{"compound": "SbPO2F6", "space_group": "P-1", "method": "r2SCAN+rVV10", "volume per atom [Å3/atom]": 13.6}
{"compound": "MgAu2GeSe4", "space_group": "I-42m, tetragonal", "method": "N12", "volume per atom [Å3/atom]": 25.3}
{"compound": "CaPd5As2", "space_group": "Immm, orthorhombic", "method": "r²SCAN", "volume per atom [Å3/atom]": 17.6}
{"compound": "Rh7Ag", "space_group": "Fm-3m, cubic", "method": "GFN1-xTB (tight binding)", "volume per atom [Å3/atom]": 14.8}
{"compound": "CaPt3P2F2", "space_group": "C2/m, monoclinic", "method": "r²SCAN", "volume per atom [Å3/atom]": 16.1}
{"compound": "HfTiZnIn", "space_group": "P4mm, tetragonal", "system": "under biaxial strain of -1.2% in the (001) plane", "method": "rev-vdW-DF2", "volume per atom [Å3/atom]": 18.2}
{"compound": "Zr2Ti3Ge4", "space_group": "P21/c", "system": "+0.8% biaxial strain in the (001) plane", "method": "r²SCAN", "volume per atom [Å3/atom]": 17.3}
{"compound": "C10H8ClN3O2", "space_group": "P-1", "method": "r2SCAN+rVV10", "volume per atom [Å3/atom]": 10.6, "expt.": "volume = 11.29 Å³/atom (294 K, diffraction)"}
{"compound": "In3PAs2", "space_group": "Imm2, orthorhombic", "method": "GGA-PBEsol", "volume per atom [Å3/atom]": 27.3}
{"compound": "LuOH", "space_group": "R-3m, rhombohedral", "method": "r²SCAN", "volume per atom [Å3/atom]": 11.8}
{"compound": "Li4Ag", "space_group": "I4/m, tetragonal", "method": "r²SCAN", "remark": "doubtful", "volume per atom [Å3/atom]": 16.9}
{"compound": "YRhBC", "space_group": "P4/nmm, tetragonal", "method": "optB88-vdW", "volume per atom [Å3/atom]": 13.3}
{"compound": "SrZrPt2Zn2", "space_group": "P-3m1, trigonal", "method": "r²SCAN", "volume per atom [Å3/atom]": 20.7}
{"compound": "La2ThS5", "space_group": "Pnma, orthorhombic", "method": "r²SCAN", "volume per atom [Å3/atom]": 24.4}
{"compound": "Li6OTe2", "space_group": "P-3m1, trigonal", "method": "vdW-DF3-opt2", "volume per atom [Å3/atom]": 16.2}
{"compound": "Ca2SnO4", "space_group": "Pnma, orthorhombic", "method": "r²SCAN", "volume per atom [Å3/atom]": 15.7, "expt.": "Ca2SnO4 (Pbam): volume = 13.02 Å³/atom (diffraction)"}
{"compound": "InAs3O9", "space_group": "Pna21, orthorhombic", "method": "r²SCAN", "volume per atom [Å3/atom]": 16.7}
{"compound": "LaFe2Si", "space_group": "R-3m, rhombohedral", "method": "r²SCAN", "volume per atom [Å3/atom]": 18.9}
{"compound": "Ag2ZnIn", "space_group": "I-4m2, tetragonal", "method": "optB88-vdW", "volume per atom [Å3/atom]": 19.0}
{"compound": "HfPtSe3Te", "space_group": "P3m1", "method": "HSE06+D3(BJ)", "volume per atom [Å3/atom]": 23.1}
{"compound": "Sc2VAuN", "space_group": "P4/mmm, tetragonal", "method": "r²SCAN", "volume per atom [Å3/atom]": 15.5}
{"compound": "ordered AuIn0.5Al0.5Se2", "space_group": "I-4, tetragonal", "method": "r2SCAN+rVV10", "volume per atom [Å3/atom]": 25.5}
{"compound": "SrCuS2", "space_group": "Cmcm, orthorhombic", "method": "r²SCAN", "volume per atom [Å3/atom]": 23.1}
{"compound": "Mn3Fe2Co2", "space_group": "R3m, rhombohedral", "system": "under biaxial strain of +0.5% in the (0001) plane", "method": "r²SCAN", "volume per atom [Å3/atom]": 10.2}